When ZnTe (zinc telluride) (P6422) ([1-100] axis strained uniaxially by -2.4%) is calculated with DFT-r2SCAN, the V/N is 25.6 A^3/atom. Experimentally, unstrained ZnTe (F-43m) has a volume of 28.22 Å³/atom (diffraction).
When CaMgSF2 (P4mm) is calculated with DFT-r2SCAN (remark: without LO-TO splitting), the maximum zone-center phonon frequency (no LO-TO splitting) is 476 cm⁻¹.
When the (311) surface of LaMg3Zn2 (C2/m) (ending in Zn over Zn and La2Mg6) is calculated with DFT-r2SCAN, the vacuum work function is 3.57 eV.
When Na3PtIn3O8 (R-3m) is calculated with DFT-r2SCAN, the valence-band hole effective mass within the ab plane is 2.5 m_e.
When fluorine interstitial at the TiSi(001)/Si(111) interface (1.95×10¹⁴ cm⁻²) is calculated with DFT-r2SCAN (remark: another sort of site lies lower; the Fermi level reaches a band edge; an idealized interface; this method failed its lab check), the Schottky barrier height for electrons, φBn is 0.04 eV and the barrier height for hole injection from the contact is 0.73 eV.
We ran DFT-PBEsol on Zr3GeO8 (I-42m) (+1.5% shear strain between [001] and [110]) and found that its frequency of the lowest Γ-point optical mode (negative values denote imaginary frequencies) is 135.2 cm⁻¹, its ε∞ (isotropic average) is 5.250 and its zero-frequency electronic refractive index (directional average) is 2.291.
We ran r2SCAN+rVV10 on niobium trisulfide-HP (P21/m) (temp. 300 K) (remark: metallic, and in good metals electrons carry most of the heat; the lattice part leaves out scattering by electrons, so may be too high) and found that its κ_lat is 7.8 W m-1 K-1, its phonon thermal conductivity of the isotopically pure crystal is 7.9 W m-1 K-1, its lattice thermal conductivity of a polycrystal with 100 nm grains is 4.8 W m-1 K-1, its thermal diffusivity of the lattice is 4.1 mm²/s, its CV/V is 1.91 MJ/(m³ K) and its heat-capacity-weighted phonon–phonon linewidth in per cent of frequency is 0.84.
We ran r2SCAN+rVV10 on SnGe3Te4 (R3m) and found that its shear modulus μ is 24.1 GPa, its Young modulus is 58.6 GPa, its Poisson ratio is 0.22, its mass per unit volume is 6.10 g/cm3, its bulk modulus is 31.6 GPa and its A^U is 3.0. As measured, SnGe3Te4 (alloy, R3m) has a shear modulus of 16.5 GPa (resonant ultrasound spectroscopy at room temperature), a Young's modulus of 42.9 GPa (resonant ultrasound spectroscopy at room temperature), a Poisson's ratio of 0.29 (resonant ultrasound spectroscopy at room temperature) and a bulk modulus of 34 GPa (resonant ultrasound spectroscopy at room temperature).
We ran DFT-r2SCAN on CrMn5Co6 (Immm) and found that its net magnetic moment μ is 1.88 μB/atom.
We ran r2SCAN+U on Ca2BiNiO6 (P21/m) and found that its ratio of bulk to shear moduli (K/G) is 2.57, its vl is 5.73 km s⁻¹, its speed of sound (transverse waves) is 2.90 km s⁻¹, its Debye sound velocity vD is 3.25 km s⁻¹, its Debye temp. is 420 K and its minimum phonon thermal conductivity is 1.2 W m-1 K-1.
We ran DFT-r2SCAN on a dilute Ge solute in hcp Hf (P63/mmc) (remark: it replaces Hf) and found that its solution energy referenced to the solute's elemental chemical potential is -0.64 eV, its ΔH_soln (at solute saturation) is 1.51 eV and its solute-induced volume change is -9.7 Å³ per solute atom.
When Hf2TiZn3 (P4/mmm) is calculated with DFT-r2SCAN, the average interband ε₂ between 800 and 2500 nm is 32.
When a (010) slab of CrCo5 (Cm) (4.9 Å thick layer) is calculated with DFT-PBEsol, the surface energy σ is 3.17 J/m2.
We ran DFT-r2SCAN on Ti8CuAg3 (P4/mmm) and found that its imaginary part of the interband dielectric function at 3 eV is 12 and its imaginary part of the interband dielectric function at 5 eV is 5.9.
When Pt2Mo-type MoNi2 (Immm) is calculated with OFR2, the V/N is 11.9 A^3/atom.
We ran AM05 on BaBiO2I (I4mm) (+6.75% shear strain between [100] and [001]) and found that its elastic strain energy is 3.289 meV atom⁻¹ and its shearing stress is 0.638 GPa.
We ran r2SCAN with hybrid band edges on amorphous NbSmO4 on Ge (remark: a learned potential made the glass; this method failed its lab check; 4f levels left out) and found that its conduction band offset (CBO, barrier for electrons) is 1.969 eV and its valence band offset (VBO, barrier for holes) is 2.855 eV.
When BaAu3Sn (I4mm) is calculated with DFT-r2SCAN, the D(EF) with spin-orbit interaction is 0.44 per eV per atom.
When wurtzite CdS (P63mc) is calculated with DFT-PBEsol, the V/N is 24.9 A^3/atom. In the lab, CdS (P63mc) shows a volume of 25.12 Å³/atom (diffraction).
When ZrZnIn (Cmmm) is calculated with DFT-r2SCAN, the color coordinate L* is 73, the redness (a*) is -2, the colour coordinate b* is 0.00 and the C* value in CIELAB color space is 2.
When Mg3Mn2Si4O14 (C2/c) is calculated with r2SCAN+U shifted to the HSE06 gap, the refractive index extrapolated to infinite wavelength is 1.71, the ε∞ is 2.94, the 589 nm refractive index is 1.74, the Δn (long-wavelength limit) is 0.050, the Δn(589 nm) is 0.058 and the Abbe number Vd is 38.
We ran DFT-r2SCAN on Ca7H12Cl2 (P-6) (remark: signs depend on the cell's orientation) and found that its second-harmonic generation coefficient d11 is 0.21 pm/V and its second-harmonic generation coefficient d22 is 0.10 pm/V.
We ran DFT-HSE06 on a sulfur vacancy in 2H-molybdenum disulfide (P63/mmc) (remark: shallow levels aren't counted) and found that its most positive stable net charge is 0 e and its most negative stable charge state is -2 e.
When L21 Ni2TiGa is calculated with rev-vdW-DF2, the lattice parameter along the a axis is 5.857 Å. As measured, it has a = 5.88 Å (diffraction).
We ran r2SCAN shifted to the HSE06 gap on KBrO3 (R3m) and found that its direct optical absorption onset E_onset at 1 μm⁻¹ is 5.20 eV, its calculated absorption threshold measured from the band-gap energy is 0.00 eV, its direct optical absorption onset E_onset at 10 μm⁻¹ is 5.58 eV, its direct contribution to the absorption coefficient at 589 nm is 0.00 per μm and its photovoltaic efficiency limit of a 0.5 μm film from direct optical transitions is 0.0 %.
When monolayer PtSe2 on graphite is calculated with r2SCAN+rVV10, the ideal work of separation (unrelaxed) is 0.303 J/m2, the height of the monolayer above the substrate surface is 3.447 Å, the work function Φ of the contact is 4.321 eV and the E_vac(with sheet) − E_vac(without sheet) is 0.325 eV.
When GaCl3 (gallium trichloride) (C2/m) is calculated with r2SCAN+rVV10, the electron m* (∥ b) is 0.60 m_e, the electron effective mass along [10−1] is 0.66 m_e and the electron effective mass along a direction 21° from the reciprocal axis c* is 0.70 m_e.
When Y4MgSe5 (I4/m) is calculated with DFT-r2SCAN, the imaginary part of the interband dielectric function at 3 eV is 1.1 and the imaginary part of the interband dielectric function at 5 eV is 6.2.
When Pt3Ga on a GaN(10-10) substrate is calculated with DFT-r2SCAN, the γ_int is 1.19 J/m2.
When HfFe6Sn6 (P6/mmm) is calculated with DFT-r2SCAN, the bulk modulus K is 114 GPa.
We ran DFT-r2SCAN on Ca3Sc4O8 (C2/m) and found that its minimum plasma frequency over polarization directions is 0.59 eV, its second-largest principal plasma energy ħω_p as a fraction of the largest is 0.77, its α_sol (flat surface) is 56 %, its visible light transmittance of a film 10 nm thick is 93 %, its Q_LSP (−ε′/ε″) at 633 nm is 0.68 and its reflectivity R(λ = 633 nm) is 36 %.
We ran r2SCAN+rVV10 on 1L-SnS/1L-BiOBr and found that its adhesion energy is 13.47 meV Å⁻², its vdW gap width is 3.449 Å and its interface dipole potential step is 0.04 eV.